Calculated properties

Ca2CuZn4Ge3 (space group P-4m2) by DFT (LDA) -> volume 17 Å³/atom
ZnAgYLa (space group F4̄3m) by SOGGA -> volume 24 Å³/atom
Cu₃LaO₆ (space group P1̄) by DFT (r2SCAN) -> volume 11 Å³/atom
CuSnBi (space group F-43m), at 4.5 GPa by PET-OMAD-S (machine-learned potential) -> volume 22 Å³/atom
Al₂CaB₂O₇ (space group R32), 4 GPa by MACE-MPA-0 (machine-learned potential) -> volume 13 Å³/atom
ZrHf₂Se₄Te₂ (space group P3̄m1), biaxial ε_∥ = +0.5%, (0001) plane by r²SCAN+D3(BJ) -> volume 27 Å³/atom
RhNaSe₂ (space group R3̄m) by HISS -> volume 20 Å³/atom
GaAgSc₂ (space group Fm3̄m) by OFR2 -> volume 19 Å³/atom
Nb₂Ta₅ (space group I4/mmm) by DFT (r2SCAN) -> volume 18 Å³/atom
Zn₄Hg₃CdSe₈ (space group P3m1), biaxial ε_∥ = +0.8%, (101̄0) plane by Hartree-Fock -> volume 29 Å³/atom
Rh₃MgO₆ (space group P2/m) by DFT (r2SCAN) -> volume 11 Å³/atom
TmAu2 (space group I4/mmm) by DFT (r2SCAN) -> volume 21 Å³/atom; vs experiment: volume = 19.69 Å³/atom (diffraction)
La15Y4Sc (space group P4/mmm) by DFT (r2SCAN) -> volume 37 Å³/atom
Al₃CrTi₄ (space group P4/mmm) by DFT (r2SCAN) -> volume 16 Å³/atom
GaScSrBaO₅ (space group C2) by DFT (r2SCAN) -> volume 15 Å³/atom
Heusler SnHfCo₂ by DFT (r2SCAN) -> volume 15 Å³/atom; vs experiment: volume = 15.03 Å³/atom (diffraction)